DFT results

At the PET-OMat-S+D3(BJ) (machine-learned potential) level, double perovskite Sr2AlTaO6 [Fm-3m] (+3% biaxial strain in the (110) plane) shows an average volume per atom of 12 Å^3/atom.
At the DFT (LDA) level, monoclinic AuKRbAs [P2_1/m] shows an average volume per atom of 28 Å^3/atom.
At the r2SCAN+D3(BJ) level, trigonal ZrHf2Se4Te2 [P-3m1] (+1% (0001) biaxial strain) shows an average volume per atom of 27 Å^3/atom.
At the DFT (r2SCAN) level, Na2IrO3 [C2/m] shows an average volume per atom of 11 Å^3/atom.
At the DFT (LDA) level, tetragonal Cu2Zr3 [I4/mmm] shows an average volume per atom of 17 Å^3/atom.
According to hybrid DFT (HSE06), tetragonal RhSrGeSi2 [I4mm] has an average volume per atom of 19 Å^3/atom.
According to PET-OMat-S (machine-learned potential), orthorhombic V2MoGe [Ama2] has an average volume per atom of 14 Å^3/atom.
At the hybrid DFT (HSE06) level, cubic AlGaHf2 [Fm-3m] shows an average volume per atom of 19 Å^3/atom.
According to SCAN+rVV10, NiPtAl4 [Pmmn] (2 + 2 superlattice) has an average volume per atom of 16 Å^3/atom.
According to DFT (r2SCAN), trigonal Rh12Zr2Si7 [P-3] has an average volume per atom of 14 Å^3/atom.
According to DFT (r2SCAN), YZn6Ga2 [P4/mmm] has an average volume per atom of 16 Å^3/atom.
According to DFT (r2SCAN), cubic CoAcSi [P2_13] has an average volume per atom of 21 Å^3/atom.
At the r2SCAN+D3(BJ) level, WMo2S4Se2 [P3m1] shows an average volume per atom of 19 Å^3/atom.
According to hybrid DFT (HSE06), tetragonal MnPd8 [I4/mmm] has an average volume per atom of 15 Å^3/atom.
According to r2SCAN+U+rVV10, monoclinic Ni3(PO4)2·8H2O [C2/m] has an average volume per atom of 8 Å^3/atom. Experiment gives it a volume of 7.99 Å³/atom (298 K, diffraction).
At the DFT (r2SCAN) level, CoCuP [F-43m] shows an average volume per atom of 12 Å^3/atom.
According to DFT (r2SCAN), cubic Pd3EuS4 [Pm-3n] has an average volume per atom of 19 Å^3/atom.
According to PET-OMat-S+D3(BJ) (machine-learned potential), rhombohedral InAlTe3 [R3m] has an average volume per atom of 31 Å^3/atom.
According to DFT (r2SCAN), Ba(SeH)F [Amm2] has an average volume per atom of 21 Å^3/atom.
At the DFT (r2SCAN) level, orthorhombic BaSeI [Immm] shows an average volume per atom of 42 Å^3/atom.
According to DFT (r2SCAN), orthorhombic WTaKO6 [Ima2] has an average volume per atom of 16 Å^3/atom.
At the SevenNet-l3i5 (machine-learned potential) level, PbCu2O3 [Pmmn] shows an average volume per atom of 16 Å^3/atom.
At the hybrid DFT (HSE06) level, trigonal ZrHf2SiC4 [P3m1] (P3m1-type order, 30% pairs of dissimilar atoms) shows an average volume per atom of 15 Å^3/atom.
According to SevenNet-l3i5 (machine-learned potential), tetragonal Nb2LaKO6 [I-42m] has an average volume per atom of 13 Å^3/atom.